DFT results

r2SCAN+U+rVV10 predicts that Ni(HSeO3)2·4H2O (C2/c) has an effective mass of holes at 8° to the c-axis of 6.3 m0, a hole effective mass mh* at 8° from the (100) normal of 16 m0 and a b-axis hole effective mass of 37 m0.

DFT-r2SCAN predicts that the (0001) facet of mazorite (Ba3P2O8) has a surface ionization potential of 4.50 eV.

As measured, CaTe (Fm-3m) has an optical gap of 4.1 eV and a density of 4.33 g/cm³ (B1). HSEsol gives rock-salt CaTe (Fm-3m) a computed minimum direct band gap of 3.43 eV, a computed Eg^SOC of 1.87 eV, a volumetric mass density of 4.41 g/cm3 and an energy above the convex hull of competing phases of -952 meV atom⁻¹.

DFT-r2SCAN predicts that ordered Hf0.75Ti0.25O2 (P-1) (remark: without LO-TO splitting) has a highest Γ-point phonon frequency of 784 cm-1.

r2SCAN+rVV10 predicts that BaMg2As2(0001) on Si(110), coincidence cell 2 has a work of separation of 1.06 J/m2, a shortest nearest-neighbour distance across the interface of 2.49 Å and an interfacial dipole shift of -1.91 eV.

r2SCAN+rVV10 gives glassy C57Si24B13H6 (2.002 g/cc) (remark: a learned potential made the glass; this method failed its lab check; its conductivities tend to be low) an Allen–Feldman thermal conductivity κAF at T = 600 K of 1.09 W/mK.

r2SCAN+rVV10 predicts that UOBr2 (Cm) has an electric field gradient Vzz at O of -2.68 ×10²¹ V/m², an EFG asymmetry parameter η at the O site of 0.23, a magnitude of e²qQ/h at the O site of 1.66 MHz and a highest O NQR frequency of 0.492 MHz.

r2SCAN+U+rVV10 gives SnMnMg2O6 (Ibca) a ΔEf of -2.35 eV atom⁻¹.

DFT-r2SCAN gives SnRh4Mg2Y (R-3m) an ε″ (interband, 3 eV) of 9.5 and an ε″ (interband, 5 eV) of 8.0.

r2SCAN+rVV10 gives BiYCl6 (C2) a distance to the convex hull of 26 meV atom⁻¹, a cohesive energy (E_coh) of 3.79 eV atom⁻¹, a volumetric mass density of 3.48 g/cm3 and a formation energy per atom including spin-orbit coupling of -1.885 eV atom⁻¹.

r2SCAN+rVV10 gives CdAg2SiSe4 (I-42m) a computed minimum direct band gap of 0.85 eV.

HISS gives ZnCo2Y3 (P4/mmm) (remark: without LO-TO splitting) a highest Γ-point phonon frequency of 175 cm-1.